Simulation summary

TeSe2 (space group R-3m) | optB86b-vdW | density: 5.67 g/cm³ | states at Fermi level: 0.004 per eV per atom
Sr<sub>2</sub>RuNbO<sub>6</sub> (space group I4/m, No. 87), (001) in-plane biaxial strain of +1.5% | DFT (PBE) | net moment: 0.08 μB/atom
NbO(AsO4) (space group P4/n) | r2SCAN meta-GGA | electronic permittivity: 4.07 | lowest optical vibration at Γ: 95 cm⁻¹ | highest vibration at Γ, with the longitudinal shift: 1019 cm⁻¹
Ge (germanium), under 6 GPa pressure | PET-OMAD-S (machine-learned potential) | volume: 21.1 Å³/atom; vs measured: Ge (Fd-3m) at ambient pressure: volume = 22.63 Å³/atom (diffraction)
BaLu<sub>2</sub>F<sub>8</sub> (space group C2, No. 5) | PBE0 | energy of formation: -4.15 eV/atom
ordered AlSeCl<sub>0.5</sub>Br<sub>0.5</sub> (space group Pmm2, No. 25), Sb<sub>Se</sub> defect (site 1 of 2), ε<sub>biaxial</sub> = -1.2%, strain plane (001) in the ordered-cell basis, Sb doping level 12.5% | B3LYP | calculated widest gap near the Fermi level: 0.671 eV | calculated gap between filled and empty levels: 0.000 eV
CdS (cadmium monosulfide) (space group P6<sub>3</sub>mc, No. 186) | DFT (PBEsol) | calculated band gap: 1.03 eV; vs measured: CdS (phase not stated): band gap = 2.43 eV (298 K, direct, bulk value)
LiAg<sub>3</sub> (space group Pm-3m, No. 221) | DFT (PBEsol) | density: 8.606 g/cm³ | mean distance to the nearest neighbour: 2.825 Å | lattice constant a: 3.995 Å | mean distance from Li to its 12 nearest neighbours: 2.825 Å | mean distance from Ag to its 12 nearest neighbours: 2.825 Å
wurtzite boron monophosphide (space group P6<sub>3</sub>mc, No. 186) | PET-OMat-S+D3(BJ) (machine-learned potential) | lowest optical phonon at the zone centre (negative if imaginary): 210.9 cm⁻¹ | mean lattice thermal conductivity at 300 K: 420.5 W/(m K) | lattice thermal conductivity across the c axis at 300 K: 443.6 W/(m K) | lattice thermal conductivity along the c axis at 300 K: 374.4 W/(m K) | mean lattice thermal conductivity at 300 K with a single isotope of each element: 462.0 W/(m K); vs measured: BP (F-43m): thermal conductivity = 540 W/(m K), thermal conductivity = 490 W/(m K); BP (zincblende, F-43m): thermal conductivity = 4.6 W/(cm K)
TiNbC<sub>2</sub> (space group P4/mmm, No. 123) | PET-OMAD-S (machine-learned potential) | volume: 10.5 Å³/atom
Li<sub>5</sub>TaO<sub>5</sub> (space group C2/m, No. 12) | r2SCAN meta-GGA | bulk modulus: 110 GPa
Cs<sub>2</sub>NiMnCl<sub>6</sub> (space group P4/mmm, No. 123) | r2SCAN linear response | magnon bandwidth by linear response: 141 meV | Curie-Weiss temperature by linear response: -231 K | magnon speed by linear response: 16.4 km/s